crystal & symmetry & system & method & remark & theoretical band gap [eV] & measured \\
\hline
LaIn$_2$AlS$_6$ & No. 15 & - & DFT-HSE06 & - & 3.0 & - \\
Na$_2$YbWO$_4$(PO$_4$) & No. 73 & - & DFT-HSE06 & - & 5.0 & - \\
Sr3Cu2O6 & I4/mmm & - & DFT-HSE06 & - & 0.7 & - \\
Cs$_2$TeS$_2$ & No. 36 & - & DFT-HSE06 & - & 2.1 & - \\
NaGaGeO4 & I-4 & - & PBEsol+D3 & - & 3.2 & - \\
SnBi$_4$S$_7$ & No. 8 & -4.5% [100] uniaxial strain, lateral dimensions fixed & DFT-HSE06 & - & 0.8 & - \\
BTe & No. 164 & - & r2SCAN+D3(BJ) & doubtful: two programs disagree under rVV10 & 1.8 & - \\
MoCu$_2$B$_4$ & No. 71 & +2.25% [010] uniaxial strain, lateral dimensions fixed & DFT-r2SCAN & - & 0.0 & - \\
double perovskite strontium aluminum tantalate & No. 225 & - & r2SCAN0 & - & 6.4 & - \\
Sr$_4$SbBiO & No. 107 & - & DSH & - & 1.7 & - \\
SrPb3I8 & R-3m & - & r2SCAN+rVV10 & - & 2.9 & - \\
Hf6Co4Cu5Au & Amm2 & at 12 GPa & DFT-PBEsol & - & 0.0 & - \\
La$_2$Sb & No. 139 & - & r2SCAN+rVV10 & - & 0.0 & - \\
Pr$_5$Ta$_2$O$_{12}$ & No. 12 & - & DFT-HSE06 & 4f levels left out & 1.7 & - \\
BaYON & No. 29 & - & DFT-HSE06 & - & 2.8 & - \\
CeTb2YN4 & P2/m & - & DFT-HSE06 & 4f levels left out & 0.0 & - \\
ordered LiHg$_{0.5}$Zn$_{0.5}$I$_2$ & No. 121 & - & GW (G₀W₀@HSE06) & - & 4.2 & - \\
rutile stannic oxide & No. 136 & +2.4% [100] uniaxial strain, lateral dimensions fixed & TASK & - & 2.5 & unstrained SnO2 (P42/mnm): band gap 3.59 eV \\
TiCuB & P-3m1 & - & DFT-HSE06 & - & 0.0 & - \\
TiRhPdGa & No. 216 & - & DFT-PBEsol & - & 0.0 & - \\
TlCdFBr$_2$ & No. 11 & (001) plane strained biaxially by +0.5% & DFT-r2SCAN & - & 3.7 & - \\
Cs3SrMn2Br9 & P-3m1 & - & DFT-HSE06 & - & 4.8 & - \\
CaRh$_3$Ge$_2$ & No. 191 & - & MS1 & - & 0.0 & - \\
Sc$_5$Ga$_4$ & No. 12 & - & GAM & - & 0.0 & - \\